First-principles data

* Rb3PdH5 in P4/mbm, tetragonal: r2SCAN meta-GGA heat of formation -0.33 eV/atom
* AlBN2 in R3m, rhombohedral, uniaxial [0001] strain of +1%: GGA-PBEsol a 2.842 Å, cell length c 14.15 Å, density 3.310 g/cm3, ⟨dNN⟩ 1.647 Å, shortest bond length from Al to its first coordination sphere 1.808 Å, maximum distance from Al to its first-shell neighbors 1.897 Å
* PbSe (lead selenide) in Cmcm, orthorhombic, two-dimensional crystal, N = 3 layers: rev-vdW-DF2 cleavage energy 0.44 J/m²
* Ga-doped Ge (10^19.8 cm⁻³) grown at 900 °C: VASP (PBEsol) (remark: an upper limit) compensating charge density (log10 of the value in cm⁻³) 12
* VNbCN in P3m1, trigonal: r2SCAN meta-GGA atomic volume 9.8 A^3/atom
* CsCl-type rubidium iodide: GGA-PBEsol computed energy gap 3.41 eV [experimental value: RbI (rocksalt, Fm-3m): band gap 6.1 eV]
* La2ScAlO6 in C2/m: r2SCAN meta-GGA density 6.14 g/cm3, cohesion energy 6.96 eV/atom
* 3R-copper gallium oxide, uniaxial [0001] strain of +2.4%: GGA-PBEsol (remark: doubtful) directional harmonic mean hole mass ⟨1/mh*⟩⁻¹ 1.066 m0
* HfSiC2 in P6_3mc, hexagonal: GGA-PBE (remark: without LO-TO splitting) highest optical phonon frequency at Γ 828 cm^-1
* NiAs-type cobalt arsenide: GGA-PBEsol density 8.417 g/cm3, ⟨dNN⟩ 2.374 Å, a 3.510 Å, cell length c 4.950 Å, average distance from the Co site to its 8 nearest neighbors 2.400 Å [experimental value: CoAs (modderite, Pnma): density 8.28 g/cm³ (calculated from X-ray cell)]
* RbIO3 in R3m: r²SCAN, for one domain at 0 K absolute c-axis piezoelectric strain coefficient d33 24.1 pC/N
* Rb4HfO4 in P-1, triclinic: r2SCAN meta-GGA density 4.73 g/cm3, energy relative to competing phases -73 meV per atom, cohesion energy 4.53 eV/atom
* ε-ZrH2 in I4/mmm, at 4 GPa: r2SCAN meta-GGA electron-phonon resistivity at 300 K 12.9 uOhm cm
* LaTc2Si2 in I4/mmm, tetragonal: GGA-PBE density 7.04 g/cm3, energy relative to competing phases 16 meV per atom, cohesion energy 6.01 eV/atom, N(EF) 1.16 per eV per atom
* Ca3SnGe2Te6 in Pm, monoclinic: r²SCAN+rVV10 atomic volume 31.0 A^3/atom
* Mn2FeWO6 in R3, rhombohedral: r2SCAN meta-GGA net magnetic moment μ 0.40 μB/atom
* Hg2ZnTe3 in I-4m2, tetragonal: Stillinger-Weber (force field) C44 17.68 GPa, νH 0.344, longitudinal wave velocity of the polycrystalline aggregate 3.006 km s⁻¹, shear sound speed (polycrystalline) 1.464 km s⁻¹, Debye temperature ΘD from the average sound velocity 154.6 K
* CaSrSn2O6 in P4/mmm, tetragonal, at a pressure of 8 GPa: HSE06@PBE computed energy gap 4.00 eV
* Na3AlAs2 in Ibam, orthorhombic: HSE06 with spin-orbit coupling computed energy gap 1.72 eV
* tetragonal barium tungstate: PET-OMAD-S (machine-learned potential) G_Hill 24.42 GPa, aggregate Young's modulus Y (VRH) 64.52 GPa, C11 93.79 GPa, C12 56.42 GPa, C13 41.49 GPa, C33 80.44 GPa
* praseodymium gallium garnet (Pr3Ga5O12): the free ion's multiplets effective paramagnetic moment μ_eff of the isolated f-electron ion at 300 K 3.6 μ_B
* AlSb (aluminum antimonide), uniaxial [111] strain of +2.25%: GGA-PBEsol directional harmonic mean hole mass ⟨1/mh*⟩⁻¹ 0.168 m0, G_Hill 29.03 GPa, aggregate Young's modulus Y (VRH) 73.11 GPa, elastic strain energy 4.200 meV per atom, σ_uniaxial (tensile > 0) 2.026 GPa [experimental value: unstrained AlSb (F-43m): hole mass 0.4 m_e (mean value), shear modulus 31.9 GPa, Young's modulus 83 GPa (polycrystal, 298 K)]
* YGaN2 in P-4m2, tetragonal: r2SCAN meta-GGA heat of formation -1.00 eV/atom
* Mn2CuBe6 in P-3m1, trigonal: GGA-PBEsol density 4.89 g/cm3, N(EF) 0.43 per eV per atom